Computed values

With r2SCAN, we obtain for rock-salt YAs in Fm-3m, #225 a ΔE_f of -1.82 eV per atom. In the lab, it shows a formation enthalpy of -324 kJ/mol, or -1.68 eV/atom (298 K, thermochemical tables).
With r2SCAN, we obtain for MnSn4Te5 in Pmn21 a ΔE_f of -0.32 eV per atom.
Calculations on AlBPSb in P3m1 with PET-OMAD-S (machine-learned potential) yield a ΔE_f of -0.07 eV per atom.
With r2SCAN, we obtain for Sr3GeO5 in P4/ncc a ΔE_f of -2.79 eV per atom.
With r2SCAN, we obtain for CaZr2N3 in P-3m1, #164 a ΔE_f of -1.83 eV per atom.
With PET-OMAD-S (machine-learned potential), we obtain for Zn3In2 in R-3m a ΔE_f of 0.09 eV per atom.
Calculations on SrZrO3 in R-3c, #167 with r2SCAN yield a ΔE_f of -3.58 eV per atom. In the lab, SrZrO3 (Pnma) shows a formation enthalpy of -1767.3 kJ/mol (298 K).
Calculations on Ca2ScAl3 in P63/mmc with r2SCAN yield a ΔE_f of -0.27 eV per atom.
With r2SCAN+rVV10, we obtain for BeNF7 in Cmc2_1, #36 a ΔE_f of -1.45 eV per atom.
With r2SCAN+D3(BJ), we obtain for RuS2 in P42/mnm a ΔE_f of -0.47 eV per atom. When RuS2 (Pa-3) is measured, the formation enthalpy is -47 kcal/mol (298 K).
Calculations on Na2TaNbO6 in R-3 with r2SCAN yield a ΔE_f of -2.81 eV per atom.
With optB86b-vdW, we obtain for Ge2Sb2Se3S2 in P-3m1, #164 a ΔE_f of -0.25 eV per atom.